{"formula": "spinel tin(IV) nitride", "xc": "r2SCAN", "calculated minimum direct band gap with spin-orbit coupling [eV]": 0.92, "experiment": "band gap = 1.6 eV (powder, soft X-ray absorption and emission spectroscopy)"}
{"formula": "BiCdAcO", "sg": "#129", "xc": "r2SCAN+rVV10", "calculated minimum direct band gap with spin-orbit coupling [eV]": 0.27}
{"formula": "BiLa3Se6", "sg": "#36", "xc": "r2SCAN+rVV10", "calculated minimum direct band gap with spin-orbit coupling [eV]": 1.36}
{"formula": "InK2RbSb2", "sg": "#72", "xc": "r2SCAN+rVV10", "calculated minimum direct band gap with spin-orbit coupling [eV]": 0.90}
{"formula": "AuCsS", "sg": "#63", "xc": "r2SCAN+rVV10", "calculated minimum direct band gap with spin-orbit coupling [eV]": 2.20}
{"formula": "silver antimony diselenide", "sg": "#15", "xc": "r2SCAN+rVV10", "calculated minimum direct band gap with spin-orbit coupling [eV]": 1.12}
{"formula": "RhTlRb2Cl6", "sg": "#225", "xc": "r2SCAN+rVV10", "calculated minimum direct band gap with spin-orbit coupling [eV]": 1.75}
{"formula": "Na5KTe3", "sg": "#63", "xc": "r2SCAN+rVV10", "calculated minimum direct band gap with spin-orbit coupling [eV]": 2.27}